{"formula": "rhombohedral Bi₂Te₃(0001) grown on rhombohedral NdAlO₃(011̄2)", "xc": "r²SCAN+rVV10", "shortest film–substrate distance [Å]": 2.03}
{"formula": "Sm10S19", "sg": "P42/n", "xc": "HSE06", "remark": "4f levels left out", "theoretical smallest direct gap [eV]": 1.18}
{"formula": "YAlTiO5", "sg": "Pbam", "xc": "r²SCAN", "Fröhlich coupling constant α for electrons": 3.20, "e⁻ polaron binding energy [meV]": 266, "polaron-renormalized electron effective mass [m0]": 3.8, "Fröhlich polaron coupling constant for holes": 6.19, "average energy of the polar longitudinal-optic modes [meV]": 80}
{"formula": "hexagonal H1 P1 Th1", "sg": "P6₃/mmc", "case": "(101̄0) surface plane", "xc": "LDA", "specific surface energy [J m-2]": 1.4}
{"formula": "amorphous Ge32Te35S33", "xc": "r²SCAN+rVV10", "remark": "a learned potential made the glass", "density [g/cm^3]": 4.29}
{"formula": "orthorhombic La2 Mg1 S4", "sg": "Pnma", "xc": "r²SCAN+rVV10", "hole effective mass along b [m0]": 1.6, "hole mass along the a-axis [m0]": 2.6, "mh* (∥ c) [m0]": 5.9}
{"formula": "monoclinic Al1 O4 V1", "sg": "C2/m", "case": "(001) surface plane, 12.1-Å-thick slab", "xc": "r²SCAN", "surface ionization energy [eV]": 7.4}
{"formula": "InAsF6", "sg": "R-3", "case": "(11-20) surface, 15.2 Å film", "xc": "r²SCAN", "average nearest-neighbor distance ⟨dNN⟩ [Å]": 1.878, "slab thickness d between the centres of the outermost atoms [Å]": 13.79, "shortest interatomic distance [Å]": 1.721}
{"formula": "tetragonal CeC₂", "sg": "I4/mmm", "xc": "r²SCAN+rVV10", "crystal cohesive energy [eV atom⁻¹]": 6.89}
{"formula": "BaYPd2Al4", "sg": "Amm2", "xc": "r²SCAN", "interband imaginary permittivity ε″ at 0.5 eV": 75, "interband imaginary permittivity ε″ at 0.75 eV": 37, "interband imaginary permittivity ε″ at 1 eV": 24, "interband imaginary permittivity ε″ at 1.25 eV": 24, "interband imaginary permittivity ε″ at 1.5 eV": 16, "interband imaginary permittivity ε″ at 2 eV": 17}
{"formula": "monoclinic Np1 Rb1 Se3 Tl1", "sg": "P2₁/m", "xc": "r²SCAN+rVV10", "hole DOS effective mass [m0]": 1.8, "effective DOS Nv (T = 300 K) [cm⁻³]": 5.9e+19, "VB1–VB2 splitting in the spin channel of the VBM [eV]": 0.10}
{"formula": "trigonal Ba6 Cl2 O12 Pt1 Ru2", "sg": "P3̄m1", "xc": "r²SCAN", "E_above_hull [meV/atom]": 1, "crystal binding energy relative to isolated atoms [eV atom⁻¹]": 5.19, "density [g/cm^3]": 5.54, "DFT+SOC formation energy [eV atom⁻¹]": -2.269}
{"formula": "triclinic C₄H₁₆N₁₀O₆S", "sg": "P1̄", "xc": "r²SCAN+rVV10", "n(C 2p) per atom summed over filled states": 1.9, "occupied C 2p band centre relative to the VBM [eV]": -7.31, "n(H 1s) per atom summed over filled states": 0.4, "occupied H 1s band centre relative to the VBM [eV]": -8.55, "n(O 2p) per atom summed over filled states": 4.9, "occupied O 2p band centre relative to the VBM [eV]": -4.45}
{"formula": "cubic CdS", "sg": "F4̄3m", "xc": "PET-OMAD-S (machine-learned potential)", "average κL at room temperature [W/(m·K)]": 16.62, "isotopically pure lattice thermal conductivity κ_pure at room temperature, averaged over x, y and z [W/(m·K)]": 17.52, "expt.": "CdS (P63mc): thermal conductivity = 20 W/(m K) (283 K, handbook value)"}
{"formula": "half-Heusler ThNiSn(110) grown on tetragonal InGaP₂(112) [zincblende (110)]", "xc": "r²SCAN+rVV10", "work of separation W_sep [J m-2]": 1.71, "shortest film–substrate distance [Å]": 2.32, "interface dipole [eV]": -1.24}
{"formula": "tetragonal O5 Pu1 Rb4", "sg": "I4/m", "xc": "r²SCAN+U", "modulus of the Pu atomic spin moment with SO coupling [μB]": 1.87}
{"formula": "monoclinic Fe2 Ta1 Te3", "sg": "P2₁/m", "xc": "r²SCAN+rVV10", "theoretical electronic band gap Eg with SOC included [eV]": 0.00}
{"formula": "tetragonal B2 Ca1 Cu2 O6", "sg": "I4̄2m", "xc": "r²SCAN+U", "largest local moment [μB]": 0.69, "saturation magnetization [T]": 0.00, "FM stabilisation energy against the most favourable competing order [meV per magnetic atom]": -10.4}
{"formula": "rhombohedral Ga1 In1 P2", "sg": "R3m", "xc": "r²SCAN", "atomic volume [Å^3/atom]": 23}
{"formula": "orthorhombic Pt2 V1 W1", "sg": "Cmmm", "xc": "optB86b-vdW", "atomic volume [Å^3/atom]": 15}
{"formula": "orthorhombic Ag3 As1 S4", "sg": "Pmn2₁", "xc": "r²SCAN with spin–orbit coupling", "remark": "The undoped crystal's own electrons and holes change the coefficient by 10 μV/K or more up to 10¹⁹ per cm³ at 900 K, and the second set's often at heavier doping and lower temperature too. Those values hang on the gap, and on giving electrons and holes the same relaxation time. r2SCAN usually makes a gap too narrow. HSE06 gives these bands a gap of 1.56 eV", "number density of carriers of each sign without doping at 600 K [cm⁻³]": 1.3e+16, "number density of carriers of each sign without doping at 900 K [cm⁻³]": 4.1e+17}
{"formula": "Cu3MnO6", "sg": "P21/c", "xc": "r²SCAN+U", "Curie–Weiss temperature [K]": -354}
{"formula": "tetragonal Au2 Ge1 Y3", "sg": "P4/mmm", "xc": "BLYP", "enthalpy of formation [eV atom⁻¹]": -0.9}
{"formula": "monoclinic Ca1 Mn1 O12 P4", "sg": "C2/c", "xc": "r²SCAN+U", "electron density-of-states effective mass [m0]": 0.53, "effective density of states in the conduction band at room temperature [cm⁻³]": 9.8e+18, "energy offset of the next same-spin conduction band [eV]": 0.38, "hole DOS effective mass [m0]": 24, "effective DOS Nv (T = 300 K) [cm⁻³]": 2.9e+21, "VB1–VB2 splitting in the spin channel of the VBM [eV]": 0.05}